r²SCAN predicts that MnCr (Pm3̄m, cubic) has a 11 component of the elastic stiffness tensor in Voigt notation of 127 GPa, a 12 component of the elastic stiffness tensor in Voigt notation of 62.5 GPa and a 44 component of the elastic stiffness tensor in Voigt notation of 92.5 GPa.

r²SCAN predicts that the (011) surface of LaY2TaO7 (Cmcm) (ending in O over 2 O) has a position of filled surface states above the valence band edge of 0.27 eV and a direction-averaged surface stress (tensile positive) of 2.2 N/m.

r²SCAN predicts that Tm₂SiO₅ (P2₁/c, monoclinic) (temp. 600 K) has a cubic-to-harmonic force ratio in percent at classical thermal displacements of 19, a percentage share of four-phonon interactions in the scattering of heat-conducting phonons of 13 and a percentage contribution of tunneling to thermal conductivity of 29.

r²SCAN with HSE06 band edges gives O on Se's site in GeIrSe (P21) (site 2a at 0.34 0.26 0.94, in the growth that favours it most) a defect formation energy E^f for a mid-gap Fermi level of 1.94 eV.

HSE gives GdCuO3 (Pnma) (remark: the magnetic order is undecided) a highest magnetic moment on any atom of 6.89 Bohr magnetons, a J_s of 0.00 T and an energy gain of the FM state over the most stable alternative spin configuration of -0.7 meV per magnetic atom.

r²SCAN+rVV10 predicts that CuSb₆O₁₆S₂ (P1̄, triclinic) has an average vibrational frequency of the copper atoms of 202 cm⁻¹, an average vibrational frequency of the antimony atoms of 159 cm⁻¹, an average vibrational frequency of the oxygen atoms of 455 cm⁻¹ and an average vibrational frequency of the sulfur atoms of 656 cm⁻¹.

r²SCAN+rVV10 predicts that ScLa₃Sb₄ (P2/c, monoclinic) has a DOS at E_F with SOC of 0.10 per eV per atom.

r²SCAN with HSE06 band edges gives V_N in Be₂PN₃ (Cmc2₁, orthorhombic) (on the 8b lattice site at 0.16, 0.17, 0.38) (remark: further charges may be stable) an unpaired electron count at charge +3 of 0.00, an unpaired electron count at charge +2 of 1, an unpaired electron count at charge +1 of 0.00, an unpaired electron count at charge -1 of 0.00 and an unpaired electron count at charge -3 of 0.00.

r²SCAN gives InTi4N3 (P63/mmc) a phonon energy ħω below which 50% of the resistivity ρ(77 K) arises of 26 meV.

HSE gives double perovskite Ba2MgWO6 (Fm-3m) (remark: without LO-TO splitting) a highest Γ-point phonon frequency of 832 cm⁻¹. As measured, it has a highest zone-centre phonon of 812 cm⁻¹ (powder, Raman).

HSE gives GaTlCl₆ (P2₁2₁2, orthorhombic) a calculated minimum direct energy gap of 2.18 eV and a calculated energy gap including spin-orbit interaction of 2.10 eV.

GGA-PBEsol predicts that Cd₂SiS₄ (I4̄2m, tetragonal) (uniaxial strain ε = +2% along [100]) has a mean atomic volume of 24.1 Å3/atom.

r²SCAN gives In₂Sc₆CN (P4/mmm, tetragonal) a mean atomic volume of 18.3 Å3/atom.

r²SCAN gives Nb2Fe3Pt4 (C2/m) a size of the spin moment per niobium atom with spin-orbit interaction included of 0.40 Bohr magnetons, a size of the spin moment per iron atom with spin-orbit interaction included of 3.01 Bohr magnetons, a size of the spin moment per platinum atom with spin-orbit interaction included of 0.13 Bohr magnetons and a net spin moment with SOC of 8.20 μB per formula unit.

r²SCAN gives IrRh₂Ba₃O₉ (R3̄m, rhombohedral) an oxygen 2p occupation number per atom of 5.0 and an occupied O 2p band centre relative to E_F of -3.71 eV.

r²SCAN gives FeEr₂C₄ (Ibam, orthorhombic) a resistivity–mean free path product along the worst axis of 906 ×10⁻¹⁶ Ω m².